Task: estimate the r2SCAN+rVV10 result for triclinic potassium plumbite (K2PbO2) (P-1).
Answer: magnetic moment per atom 0.0 μB per atom

Task: estimate the r2SCAN+rVV10 result for cubic Nd3Cu3Sb4 (I-43d) (remark: 4f levels left out).
Answer: theoretical min. direct gap 0.40 eV

Q: What does PET-OMat-S (machine-learned potential) give for rock-salt HfN (Fm-3m) (+1.6% uniaxial strain along [110], other dimensions held) (remark: without LO-TO splitting)?
A: The top zone-centre optical mode is 473 1/cm.

Task: estimate the GLLB-SC result for vacancy-ordered double perovskite cesium hexachlorostannate(IV) (at p = 1.5 GPa).
Answer: CBM effective mass 0.55 m_e

Q: What does VASP (PBEsol) give for SnS (dopant: Na, doping density: 10^17/cm³, growth: 295 °C at anion share 1)?
A: The log10 of the hole concentration in cm⁻³ is 18.92, the acceptor level measured from the valence-band edge is 0.00140 eV, the log10 concentration at the solubility limit (at./cm³) is 20.08 and the dopant supersaturation is -0.518 eV.

Task: estimate the r²SCAN result for CsCl-type PdCa (Pm-3m) (remark: doubtful).
Answer: room-temperature resistivity 7 μΩ cm

Q: What does GGA-PBEsol give for aluminium antimonide (AlSb)?
A: The V/N is 29 Å³/atom.
Experiment gives it a volume of 28.86 Å³/atom (diffraction).

Task: estimate the r²SCAN result for tetragonal KZn2PS (I4mm).
Answer: magnetic moment per atom 0.0 μB per atom

Q: What does r²SCAN give for orthorhombic Zn2MnO3 (Cmc21)?
A: The highest magnetic moment on any atom is 3.96 μ_B, the magnetization is 0.00 T and the energy advantage of parallel spin alignment over the best alternative arrangement is -51 meV per magnetic atom.

Q: What does r²SCAN give for orthorhombic ThP2 (Pnma)?
A: The magnetic moment per atom is 0.0 μB per atom.

Q: What does GGA-PBE give for tetragonal LiRuAs (P4/nmm)?
A: The magnetic moment per atom is 0.0 μB per atom.

Task: estimate the r2SCAN, from the Fermi surface result for orthorhombic MoPt2Si3 (Pmc21).
Answer: average plasma frequency 3.63 eV

Q: What does PBE+D3(BJ) give for a 2D sheet of monoclinic In3TeSeS (Cm) (3 monolayers)?
A: The cleavage energy is 0.3 J/m^2.

Task: estimate the r²SCAN result for Ca3Zr2Ta2N8 (C2/m).
Answer: ΔHf -1.6 eV atom⁻¹

Q: What does PET-OMAD-S (machine-learned potential) give for orthorhombic ordered Zr0.5Ti0.5TaW (Pmna) (2:2 superlattice)?
A: The Voigt–Reuss–Hill shear modulus is 62.72 GPa and the E_Hill is 169.0 GPa.

Task: estimate the GGA-PBEsol result for 6H-carborundum (P63mc) (-0.8% strain applied along the [0001] axis) (remark: without LO-TO splitting).
Answer: top zone-centre optical mode 943 1/cm
As measured, unstrained SiC (3C (zinc blende), F-43m) has a highest zone-centre phonon of 797.5 cm⁻¹ (292 K, FTIR reflectance).